Simulation summary

Al2CaSi2 (P-3m1, No. 164), keeping the SrAl2Si2 lattice by LDA → N(E) within ~0.2 eV of EF 0.128 states/eV per atom
W2IrPt (Pmm2) by r2SCAN → N(E) within ~0.2 eV of EF 0.448 states/eV per atom, average vF 5.832 10⁵ m/s, Hill-averaged shear modulus GH 191.6 GPa, E_VRH 484.2 GPa, polarization-averaged intraband plasma energy 5.503 eV, direction-averaged resistivity scaling figure of merit (ρ0λ) 10.41 10⁻¹⁶ Ω m²
NaGe2 (P-3m1, No. 164) by r²SCAN+D3(BJ) → N(E) within ~0.2 eV of EF 0.411 states/eV per atom, average vF 5.152 10⁵ m/s
HfMo2 (Fd-3m) by PBEsol → N(E) within ~0.2 eV of EF 0.523 states/eV per atom, Hill-averaged shear modulus GH 69.48 GPa, E_VRH 187.9 GPa, C11 292.6 GPa, C12 172.0 GPa, C44 76.35 GPa
Co4TiZrSi4 (C2/m) by optB86b-vdW → N(E) within ~0.2 eV of EF 0.537 states/eV per atom
AlB2-type ZrB2 by PBEsol → N(E) within ~0.2 eV of EF 0.103 states/eV per atom, Hill-averaged shear modulus GH 242.7 GPa, E_VRH 550.5 GPa, C11 585.8 GPa, C12 58.04 GPa, C13 129.5 GPa; vs experiment: shear modulus = 220 GPa (ceramic, >95% dense), Young's modulus = 450 GPa (ceramic), C11 = 568 GPa (hexagonal), C12 = 57 GPa (hexagonal), C13 = 120.5 GPa (single crystal, 300 K)
Ta2CuAl5 (P4/mmm) by r2SCAN → N(E) within ~0.2 eV of EF 0.481 states/eV per atom
InCuAg2 (I-4m2, No. 119) by PBE+D3 → N(E) within ~0.2 eV of EF 0.285 states/eV per atom
body-centered cubic Rb, at 4 gigapascals by AM05 → N(E) within ~0.2 eV of EF 0.939 states/eV per atom, average vF 5.672 10⁵ m/s
W2Zr (Fd-3m, No. 227) by AM05 → N(E) within ~0.2 eV of EF 0.463 states/eV per atom
face-centered cubic Ir, ε_biax = -1.5% in the (001) plane by optB88-vdW → N(E) within ~0.2 eV of EF 0.946 states/eV per atom, average vF 7.823 10⁵ m/s, polarization-averaged intraband plasma energy 10.63 eV, bare in-plane plasma frequency ωp,ab 10.55 eV, unscreened plasma frequency along c 10.79 eV, direction-averaged resistivity scaling figure of merit (ρ0λ) 3.666 10⁻¹⁶ Ω m²; vs experiment: Ir (Fm-3m): product of resistivity and mean free path = 3.8 10⁻¹⁶ Ω m² (film, 295 K, by Fuchs' model, Fuchs-Sondheimer fit of resistivity against thickness)
NiAs-type NiSb by LDA → N(E) within ~0.2 eV of EF 0.524 states/eV per atom, average vF 5.939 10⁵ m/s
Be (P63/mmc, No. 194), -1.2% [0001] uniaxial strain by PBEsol → N(E) within ~0.2 eV of EF 0.062 states/eV per atom, polarization-averaged intraband plasma energy 5.846 eV, bare in-plane plasma frequency ωp,ab 6.255 eV, unscreened plasma frequency along c 4.927 eV, direction-averaged resistivity scaling figure of merit (ρ0λ) 18.23 10⁻¹⁶ Ω m², in-plane ρ0 × λ (⊥ c) 16.35 10⁻¹⁶ Ω m²
TiWCN (R3m) by PBE → N(E) within ~0.2 eV of EF 0.338 states/eV per atom, average vF 6.117 10⁵ m/s
NbRuN (P4/nmm, No. 129) by WC → N(E) within ~0.2 eV of EF 0.727 states/eV per atom
face-centered tetragonal In, -1.2% [100] uniaxial strain by PBE+D3 → N(E) within ~0.2 eV of EF 0.452 states/eV per atom, average vF 14.66 10⁵ m/s, polarization-averaged intraband plasma energy 10.47 eV, direction-averaged resistivity scaling figure of merit (ρ0λ) 7.188 10⁻¹⁶ Ω m²; vs experiment: unstrained In (I4/mmm): plasma energy = 10.9 eV (unrestricted Drude plus two-Lorentz fit)
Ti (Fm-3m, No. 225), ε_biax = +0.8% in the (111) plane by LDA → N(E) within ~0.2 eV of EF 1.690 states/eV per atom, average vF 3.539 10⁵ m/s, polarization-averaged intraband plasma energy 6.030 eV, bare in-plane plasma frequency ωp,ab 6.055 eV, unscreened plasma frequency along c 5.981 eV, direction-averaged resistivity scaling figure of merit (ρ0λ) 5.242 10⁻¹⁶ Ω m²; vs experiment: unstrained Ti (P63/mmc): plasma energy = 2.52 eV (Drude fit by eye to infrared optical constants)
purple plague (Al2Au), keeping the AuGa2 lattice by PBEsol → N(E) within ~0.2 eV of EF 0.308 states/eV per atom, average vF 10.86 10⁵ m/s
YB6 (Pm-3m, No. 221), at 10 gigapascals by PBEsol → N(E) within ~0.2 eV of EF 0.115 states/eV per atom
NbMo2CN2 (I4mm, No. 107) by r2SCAN → N(E) within ~0.2 eV of EF 0.527 states/eV per atom, polarization-averaged intraband plasma energy 5.052 eV, bare in-plane plasma frequency ωp,ab 6.013 eV, unscreened plasma frequency along c 2.061 eV, direction-averaged resistivity scaling figure of merit (ρ0λ) 9.065 10⁻¹⁶ Ω m², in-plane ρ0 × λ (⊥ c) 6.432 10⁻¹⁶ Ω m²
TaTiC2 (R-3m, No. 166) by PBEsol → N(E) within ~0.2 eV of EF 0.294 states/eV per atom, average vF 6.818 10⁵ m/s, polarization-averaged intraband plasma energy 6.199 eV, bare in-plane plasma frequency ωp,ab 6.149 eV, unscreened plasma frequency along c 6.297 eV, direction-averaged resistivity scaling figure of merit (ρ0λ) 9.377 10⁻¹⁶ Ω m²
YGa2ScN4 (Cmmm, No. 65) by PBEsol → N(E) within ~0.2 eV of EF 0.095 states/eV per atom
SbAl (I41/amd) by rev-vdW-DF2 → N(E) within ~0.2 eV of EF 0.521 states/eV per atom, average vF 10.06 10⁵ m/s
L12 Pd3Ti (Pm-3m, No. 221), +0.8% [001] uniaxial strain by LDA (remark: doubtful) → N(E) within ~0.2 eV of EF 0.316 states/eV per atom
γ-TiAl (P4/mmm) by vdW-DF → N(E) within ~0.2 eV of EF 0.901 states/eV per atom, average vF 3.657 10⁵ m/s
Ga3CuCo (P3m1, No. 156) by PBEsol → N(E) within ~0.2 eV of EF 0.305 states/eV per atom
alpha-Ta2C by PBE → N(E) within ~0.2 eV of EF 0.239 states/eV per atom
blue gold (In2Au), at 4 gigapascals by PBEsol → N(E) within ~0.2 eV of EF 0.324 states/eV per atom, average vF 11.78 10⁵ m/s, Hill-averaged shear modulus GH 25.02 GPa, E_VRH 68.96 GPa, C11 121.4 GPa, C12 80.60 GPa
TiSb2 (I4/mcm, No. 140) by rev-vdW-DF2 (remark: doubtful) → N(E) within ~0.2 eV of EF 0.276 states/eV per atom
ScLa3N (Pm-3m, No. 221) by r2SCAN → N(E) within ~0.2 eV of EF 1.029 states/eV per atom, Hill-averaged shear modulus GH 31.43 GPa, E_VRH 79.76 GPa, C11 93.68 GPa, C12 39.39 GPa, C44 34.66 GPa
GaAuScZr (F-43m, No. 216) by PBEsol → N(E) within ~0.2 eV of EF 1.360 states/eV per atom, average vF 1.882 10⁵ m/s
Nb (Im-3m) by r2SCAN → N(E) within ~0.2 eV of EF 1.452 states/eV per atom, average vF 5.835 10⁵ m/s